When Ca2Fe12P7 [Pm] is calculated with r2SCAN, the mean atomic volume is 13.0 Å³ per atom.
When Mg8Hg3BeSe12 [P1] is calculated with HSEsol, the mean atomic volume is 25.5 Å³ per atom.
When BaSbO(BO3) [Pnma] is calculated with r2SCAN, the mean atomic volume is 15.4 Å³ per atom.
When Th2GeSe [R-3m] is calculated with r2SCAN+rVV10, the mean atomic volume is 27.2 Å³ per atom.
We ran PBEsol on BaIrPtS6 [P312] and found that its mean atomic volume is 24.6 Å³ per atom.
We ran r2SCAN+rVV10 on Ag2Nb3O7F3 [Cc] and found that its mean atomic volume is 13.3 Å³ per atom.
In experiments on unstrained WNi4 (I4/m), the volume is 11.67 Å³/atom (diffraction). We ran r2SCAN on D1a WNi4 ((110) in-plane biaxial strain of -3%) and found that its mean atomic volume is 11.1 Å³ per atom.
We ran r2SCAN on Mn3RuH [P4/mmm] and found that its mean atomic volume is 11.5 Å³ per atom.
We ran r2SCAN on Sn5S2Se2Te [R3m] (pressurized to 1 GPa) (remark: doubtful: the cell's symmetry or starting geometry may have kept it from a lower structure) and found that its mean atomic volume is 26.6 Å³ per atom.
In the lab, GdH3 (P-3c1) shows a volume of 10.13 Å³/atom (diffraction). We ran r2SCAN on GdH3 [P63/mmc] and found that its mean atomic volume is 10.0 Å³ per atom.
We ran PBEsol on Bi2O2S [Pnnm] (under uniaxial strain of +1% in the [001] direction) and found that its mean atomic volume is 17.5 Å³ per atom.
When TiW [Pmm2] is calculated with r2SCAN, the mean atomic volume is 16.3 Å³ per atom.
We ran r2SCAN on TiPd8Sn2 [C2/m] and found that its mean atomic volume is 16.0 Å³ per atom.
We ran PBEsol on Mo3Pt2Cu3 [R32] and found that its mean atomic volume is 14.2 Å³ per atom.
When LaCoIrAsP [C222] is calculated with PBEsol, the mean atomic volume is 17.3 Å³ per atom.
We ran r2SCAN on MgGa2C2 [P3] and found that its mean atomic volume is 14.9 Å³ per atom.
When Ga2NAs [P3m1] is calculated with LDA, the mean atomic volume is 16.4 Å³ per atom.
We ran sX-LDA on CdZnSiGeAs4 [I-4] and found that its mean atomic volume is 22.6 Å³ per atom.
When ordered Si0.5Sn0.5 [Cm] (pressurized to 3 GPa) is calculated with GFN1-xTB (tight binding), the mean atomic volume is 25.1 Å³ per atom.
We ran PET-OMat-S (machine-learned potential) on LuVF6 [Fm-3m] and found that its mean atomic volume is 17.2 Å³ per atom.
When Ti2SbS6 [C2/m] is calculated with r2SCAN+rVV10, the mean atomic volume is 21.2 Å³ per atom.
When Ag3Ge2 [Imma] is calculated with r2SCAN, the mean atomic volume is 19.7 Å³ per atom.
We ran r2SCAN on Sc5Te [P4/mmm] and found that its mean atomic volume is 24.0 Å³ per atom.
When Ag2ZnSiTe4 [I-4] is calculated with PET-OMat-S (machine-learned potential), the mean atomic volume is 30.7 Å³ per atom.
When Li4Fe2Ti3V3O16 [P1] is calculated with r2SCAN+U, the mean atomic volume is 10.1 Å³ per atom.
In experiments on Sr2Cu(OH)6 (P21/c), the volume is 9.61 Å³/atom (296 K, diffraction). When Sr2Cu(OH)6 [P21/c] is calculated with r2SCAN+rVV10, the mean atomic volume is 9.3 Å³ per atom.
Experimentally, LaNbO4 (C2/c) has a volume of 13.85 Å³/atom (diffraction). We ran r2SCAN on LaNbO4 [Cmc21] and found that its mean atomic volume is 13.7 Å³ per atom.
We ran r2SCAN+rVV10 on MnCuZnP2 [C2/m] and found that its mean atomic volume is 15.8 Å³ per atom.
We ran HSE06 on Rh3Ir [Pm-3m] (under uniaxial strain of -3% in the [001] direction) and found that its mean atomic volume is 13.4 Å³ per atom.
When Sr4PdSn [C2/c] is calculated with r2SCAN, the mean atomic volume is 38.2 Å³ per atom.
When Ba2Sr3Zn7 [P-62m] is calculated with r2SCAN, the mean atomic volume is 30.5 Å³ per atom.
When Zr2Fe3Ge [P63/mmc] is calculated with r2SCAN, the mean atomic volume is 15.1 Å³ per atom.